ordered Sn0.25Ge0.25Si0.5O2 (Immm)
functional: GGA-PBEsol
lowest optical phonon at the zone centre (negative if imaginary): 132.3 cm⁻¹
mean electronic relative permittivity: 3.995
mean linear thermal expansion coefficient at 300 K: 5.042 10⁻⁶/K
mean Grüneisen parameter at 300 K: 1.247
heat capacity at constant pressure at 300 K: 49.77 J/(mol K)
entropy at 298.15 K: 38.04 J/(mol K)

GaAs (P6_3/mmc)
functional: PET-OMAD-S (machine-learned potential)
lowest optical phonon at the zone centre (negative if imaginary): 87.93 cm⁻¹
mean linear thermal expansion coefficient at 300 K: 11.70 10⁻⁶/K
thermal expansion coefficient across the c axis at 300 K: 2.615 10⁻⁶/K
thermal expansion coefficient along the c axis at 300 K: 29.88 10⁻⁶/K
mean Grüneisen parameter at 300 K: 1.238
heat capacity at constant pressure at 300 K: 49.16 J/(mol K)
observed: GaAs (F-43m): linear thermal expansion coefficient = 5.8 10⁻⁶/K (300 K), linear thermal expansion coefficient = 5.8 10⁻⁶/K (undoped), linear thermal expansion coefficient = 6 10⁻⁶/K (298 K), Grüneisen parameter = 0.75 (high-temperature value, thermal expansion); GaAs (zincblende, F-43m): heat capacity = 50.6 J/(mol K) (300 K)

ordered LaP0.5As0.5 (R-3m)
functional: GGA-PBEsol
lowest optical phonon at the zone centre (negative if imaginary): 100.5 cm⁻¹
mean linear thermal expansion coefficient at 300 K: 9.048 10⁻⁶/K
mean Grüneisen parameter at 300 K: 1.403
heat capacity at constant pressure at 300 K: 48.46 J/(mol K)
entropy at 298.15 K: 72.70 J/(mol K)

ScInSe2 (R-3m)
functional: PET-OMAD-S (machine-learned potential)
lowest optical phonon at the zone centre (negative if imaginary): 53.15 cm⁻¹
mean linear thermal expansion coefficient at 300 K: 20.12 10⁻⁶/K
thermal expansion coefficient across the c axis at 300 K: 10.55 10⁻⁶/K
thermal expansion coefficient along the c axis at 300 K: 39.28 10⁻⁶/K
mean Grüneisen parameter at 300 K: 1.602
heat capacity at constant pressure at 300 K: 99.12 J/(mol K)

Ti2ZrAl5 (I4/mmm)
functional: r²SCAN
lowest optical phonon at the zone centre (negative if imaginary): 163.5 cm⁻¹
mean linear thermal expansion coefficient at 300 K: 9.233 10⁻⁶/K
mean Grüneisen parameter at 300 K: 1.431
heat capacity at constant pressure at 300 K: 181.12 J/(mol K)
entropy at 298.15 K: 187.36 J/(mol K)

Nb3Au (P4/mmm)
functional: PET-OMAD-S (machine-learned potential)
lowest optical phonon at the zone centre (negative if imaginary): 111.9 cm⁻¹
mean linear thermal expansion coefficient at 300 K: 10.07 10⁻⁶/K
mean Grüneisen parameter at 300 K: 2.238
heat capacity at constant pressure at 300 K: 97.44 J/(mol K)
entropy at 298.15 K: 148.76 J/(mol K)

Sc3GaAl2N6 (P-3m1)
functional: GGA-PBEsol
lowest optical phonon at the zone centre (negative if imaginary): 97.92 cm⁻¹
mean electronic relative permittivity: 8.344
mean linear thermal expansion coefficient at 300 K: 8.718 10⁻⁶/K
mean Grüneisen parameter at 300 K: 1.934
heat capacity at constant pressure at 300 K: 225.5 J/(mol K)
entropy at 298.15 K: 193.7 J/(mol K)

Mg2PtAg (P4/mmm)
functional: r²SCAN
lowest optical phonon at the zone centre (negative if imaginary): 83.16 cm⁻¹
mean linear thermal expansion coefficient at 300 K: 15.98 10⁻⁶/K
mean Grüneisen parameter at 300 K: 1.856
heat capacity at constant pressure at 300 K: 96.56 J/(mol K)
entropy at 298.15 K: 141.80 J/(mol K)

alpha-quartz GeO2 (P3221)
functional: GGA-PBEsol
lowest optical phonon at the zone centre (negative if imaginary): 120.0 cm⁻¹
thermal expansion coefficient across the c axis at 300 K: 12.71 10⁻⁶/K
mean Grüneisen parameter at 300 K: 0.449
heat capacity at constant pressure at 300 K: 53.64 J/(mol K)
entropy at 298.15 K: 59.13 J/(mol K)
observed: heat capacity = 52.1 J/(mol K) (hexagonal), standard entropy = 55.27 J/(mol K) (trigonal, C8 type, 298 K); GeO2 (amorphous): Grüneisen parameter = 0.2 (293 K); GeO2 (phase not stated): linear thermal expansion coefficient = 6 10⁻⁶/K (in the basal plane, 300 K)

B3PAsSb (Cm)
functional: PET-OMAD-S (machine-learned potential)
lowest optical phonon at the zone centre (negative if imaginary): 138.1 cm⁻¹
mean linear thermal expansion coefficient at 300 K: 3.332 10⁻⁶/K
mean Grüneisen parameter at 300 K: 0.663
heat capacity at constant pressure at 300 K: 103.08 J/(mol K)
entropy at 298.15 K: 99.48 J/(mol K)

Ir2GaAl (P4/mmm)
functional: r²SCAN
lowest optical phonon at the zone centre (negative if imaginary): 91.67 cm⁻¹
mean linear thermal expansion coefficient at 300 K: 8.936 10⁻⁶/K
mean Grüneisen parameter at 300 K: 2.376
heat capacity at constant pressure at 300 K: 94.80 J/(mol K)
entropy at 298.15 K: 126.52 J/(mol K)

cubic Mg2Ge
functional: PET-OMAD-S (machine-learned potential)
lowest optical phonon at the zone centre (negative if imaginary): 209.8 cm⁻¹
mean linear thermal expansion coefficient at 300 K: 20.59 10⁻⁶/K
mean Grüneisen parameter at 300 K: 1.677
heat capacity at constant pressure at 300 K: 71.82 J/(mol K)
entropy at 298.15 K: 91.77 J/(mol K)
observed: linear thermal expansion coefficient = 15 10⁻⁶/K (300 K), Grüneisen parameter = 1.46 (polycrystal, 295 K, macroscopic value from thermal expansion and calorimetry), heat capacity = 69.62 J/(mol K) (300 K), standard entropy = 20.67 cal/(mol K) (298 K)

InPS2Se2 (P1)
functional: GGA-PBEsol
lowest optical phonon at the zone centre (negative if imaginary): 60.06 cm⁻¹
mean linear thermal expansion coefficient at 300 K: 15.25 10⁻⁶/K
mean Grüneisen parameter at 300 K: 0.630
heat capacity at constant pressure at 300 K: 135.30 J/(mol K)
entropy at 298.15 K: 205.38 J/(mol K)

Hf3ZrC (Pm-3m)
functional: GGA-PBEsol
lowest optical phonon at the zone centre (negative if imaginary): 88.42 cm⁻¹
mean linear thermal expansion coefficient at 300 K: 5.201 10⁻⁶/K
mean Grüneisen parameter at 300 K: 1.101
heat capacity at constant pressure at 300 K: 117.05 J/(mol K)
entropy at 298.15 K: 180.60 J/(mol K)

InB4P4Sb (Imm2)
functional: GGA-PBEsol
lowest optical phonon at the zone centre (negative if imaginary): 61.69 cm⁻¹
mean linear thermal expansion coefficient at 300 K: 1.937 10⁻⁶/K
mean Grüneisen parameter at 300 K: 0.361
heat capacity at constant pressure at 300 K: 180.7 J/(mol K)
entropy at 298.15 K: 186.6 J/(mol K)

CdGeAs2 (P-4m2)
functional: GGA-PBEsol
lowest optical phonon at the zone centre (negative if imaginary): 38.38 cm⁻¹
mean linear thermal expansion coefficient at 300 K: 5.462 10⁻⁶/K
mean Grüneisen parameter at 300 K: 0.617
heat capacity at constant pressure at 300 K: 95.56 J/(mol K)
entropy at 298.15 K: 155.12 J/(mol K)
observed: CdGeAs2 (I-42d): heat capacity = 96 J/(mol K), standard entropy = 164.1 J/(mol K)

CuInSe2 (R3m)
functional: GGA-PBEsol
lowest optical phonon at the zone centre (negative if imaginary): 32.75 cm⁻¹
mean linear thermal expansion coefficient at 300 K: 7.708 10⁻⁶/K
mean Grüneisen parameter at 300 K: 0.828
heat capacity at constant pressure at 300 K: 96.68 J/(mol K)
entropy at 298.15 K: 160.76 J/(mol K)
observed: CuInSe2 (I-42d): standard entropy = 158.2 J/(mol K) (298.15 K, adiabatic calorimetry); CuInSe2 (chalcopyrite, I-42d): linear thermal expansion coefficient = 6.6 10⁻⁶/K (300 K)

ZrNi2Si2 (I4/mmm), at 2.5 gigapascals
functional: GGA-PBEsol
lowest optical phonon at the zone centre (negative if imaginary): 176.6 cm⁻¹
mean linear thermal expansion coefficient at 300 K: 7.971 10⁻⁶/K
mean Grüneisen parameter at 300 K: 1.699
heat capacity at constant pressure at 300 K: 110.85 J/(mol K)
entropy at 298.15 K: 121.80 J/(mol K)

hcp Pb (P6_3/mmc), initial space group C2/m
functional: PET-OMAD-S (machine-learned potential)
lowest optical phonon at the zone centre (negative if imaginary): 20.76 cm⁻¹
mean linear thermal expansion coefficient at 300 K: 34.88 10⁻⁶/K
thermal expansion coefficient across the c axis at 300 K: 36.25 10⁻⁶/K
thermal expansion coefficient along the c axis at 300 K: 32.13 10⁻⁶/K
mean Grüneisen parameter at 300 K: 3.010
heat capacity at constant pressure at 300 K: 27.19 J/(mol K)
observed: Pb (Fm-3m): linear thermal expansion coefficient = 29.5 10⁻⁶/K (293 to 373 K), linear thermal expansion coefficient = 29 10⁻⁶/K (typical value), Grüneisen parameter = 2.6; Pb (fcc, Fm-3m): heat capacity = 26.5 J/(mol K) (298 K); Pb (phase not stated): linear thermal expansion coefficient = 29 10⁻⁶/K (273 to 373 K, mean coefficient)

GaAl2P2Sb (Imm2)
functional: r²SCAN
lowest optical phonon at the zone centre (negative if imaginary): 80.49 cm⁻¹
mean linear thermal expansion coefficient at 300 K: 4.070 10⁻⁶/K
mean Grüneisen parameter at 300 K: 0.589
heat capacity at constant pressure at 300 K: 130.80 J/(mol K)
entropy at 298.15 K: 158.64 J/(mol K)

Y3Al (Pm-3m)
functional: GGA-PBEsol
lowest optical phonon at the zone centre (negative if imaginary): 114.2 cm⁻¹
mean linear thermal expansion coefficient at 300 K: 12.63 10⁻⁶/K
mean Grüneisen parameter at 300 K: 1.274
heat capacity at constant pressure at 300 K: 100.88 J/(mol K)
entropy at 298.15 K: 159.76 J/(mol K)

CuCNTe (R3m)
functional: PET-OMAD-S (machine-learned potential)
lowest optical phonon at the zone centre (negative if imaginary): 100.3 cm⁻¹
mean linear thermal expansion coefficient at 300 K: 7.598 10⁻⁶/K
thermal expansion coefficient across the c axis at 300 K: 19.39 10⁻⁶/K
thermal expansion coefficient along the c axis at 300 K: -15.98 10⁻⁶/K
mean Grüneisen parameter at 300 K: 0.575
heat capacity at constant pressure at 300 K: 83.40 J/(mol K)

FeCoAl2 (Fm-3m)
functional: PET-OMAD-S (machine-learned potential)
lowest optical phonon at the zone centre (negative if imaginary): 245.4 cm⁻¹
mean linear thermal expansion coefficient at 300 K: 9.542 10⁻⁶/K
mean Grüneisen parameter at 300 K: 1.675
heat capacity at constant pressure at 300 K: 86.88 J/(mol K)
entropy at 298.15 K: 84.24 J/(mol K)

ordered Ge0.5Si0.5O2 (Cmmm)
functional: GGA-PBEsol
lowest optical phonon at the zone centre (negative if imaginary): 181.5 cm⁻¹
mean linear thermal expansion coefficient at 300 K: 4.719 10⁻⁶/K
mean Grüneisen parameter at 300 K: 1.195
heat capacity at constant pressure at 300 K: 47.58 J/(mol K)
entropy at 298.15 K: 33.93 J/(mol K)

HfSnO4 (P21/m)
functional: GGA-PBEsol
lowest optical phonon at the zone centre (negative if imaginary): 78.11 cm⁻¹
mean linear thermal expansion coefficient at 300 K: 7.881 10⁻⁶/K
mean Grüneisen parameter at 300 K: 1.369
heat capacity at constant pressure at 300 K: 114.60 J/(mol K)
entropy at 298.15 K: 115.32 J/(mol K)

Ni6In2N (Fm-3m)
functional: GGA-PBEsol
lowest optical phonon at the zone centre (negative if imaginary): 95.59 cm⁻¹
mean linear thermal expansion coefficient at 300 K: 11.20 10⁻⁶/K
mean Grüneisen parameter at 300 K: 1.873
heat capacity at constant pressure at 300 K: 209.70 J/(mol K)
entropy at 298.15 K: 261.81 J/(mol K)

BeO (Pm-3n)
functional: DFT-LDA
lowest optical phonon at the zone centre (negative if imaginary): 325.1 cm⁻¹
mean linear thermal expansion coefficient at 300 K: 3.493 10⁻⁶/K
mean Grüneisen parameter at 300 K: 0.729
heat capacity at constant pressure at 300 K: 26.16 J/(mol K)
entropy at 298.15 K: 15.718 J/(mol K)
observed: BeO (P63mc): heat capacity = 25.6 J/(mol K) (298.15 K, evaluated compilation), standard entropy = 3.4 cal/(mol K) (298 K); BeO (bromellite, P63mc): Grüneisen parameter = 1.27 (298 K); BeO (α, P63mc): linear thermal expansion coefficient = 8.9 10⁻⁶/K (ceramic, 298 to 1273 K, 99.5% BeO, 2.90 g/cm3)

BaC2 (C2/c)
functional: GGA-PBEsol
lowest optical phonon at the zone centre (negative if imaginary): 46.11 cm⁻¹
mean linear thermal expansion coefficient at 300 K: 10.79 10⁻⁶/K
mean Grüneisen parameter at 300 K: 0.930
heat capacity at constant pressure at 300 K: 63.48 J/(mol K)
entropy at 298.15 K: 98.10 J/(mol K)
observed: BaC2 (I4/mmm): heat capacity = 63.9 J/(mol K) (298.15 K), standard entropy = 87.9 J/(mol K) (298.15 K)

RuCuAl2 (Fm-3m)
functional: GGA-PBEsol
lowest optical phonon at the zone centre (negative if imaginary): 156.6 cm⁻¹
mean linear thermal expansion coefficient at 300 K: 11.19 10⁻⁶/K
mean Grüneisen parameter at 300 K: 2.029
heat capacity at constant pressure at 300 K: 93.16 J/(mol K)
entropy at 298.15 K: 113.32 J/(mol K)

Sc2Te3 (C2/c)
functional: GGA-PBEsol
lowest optical phonon at the zone centre (negative if imaginary): 42.27 cm⁻¹
mean linear thermal expansion coefficient at 300 K: 13.07 10⁻⁶/K
mean Grüneisen parameter at 300 K: 1.151
heat capacity at constant pressure at 300 K: 121.95 J/(mol K)
entropy at 298.15 K: 202.75 J/(mol K)

AuAg (R-3m)
functional: r²SCAN
lowest optical phonon at the zone centre (negative if imaginary): 70.34 cm⁻¹
mean linear thermal expansion coefficient at 300 K: 18.26 10⁻⁶/K
thermal expansion coefficient across the c axis at 300 K: 20.29 10⁻⁶/K
thermal expansion coefficient along the c axis at 300 K: 14.20 10⁻⁶/K
mean Grüneisen parameter at 300 K: 2.996
heat capacity at constant pressure at 300 K: 51.66 J/(mol K)
observed: Au0.5Ag0.5 (alloy, Fm-3m): linear thermal expansion coefficient = 16.4 10⁻⁶/K (273 to 373 K, weighing in water at several temperatures)

InAl2Sb3 (I-4m2)
functional: GGA-PBEsol
lowest optical phonon at the zone centre (negative if imaginary): 44.52 cm⁻¹
mean linear thermal expansion coefficient at 300 K: 4.315 10⁻⁶/K
mean Grüneisen parameter at 300 K: 0.518
heat capacity at constant pressure at 300 K: 140.04 J/(mol K)
entropy at 298.15 K: 222.00 J/(mol K)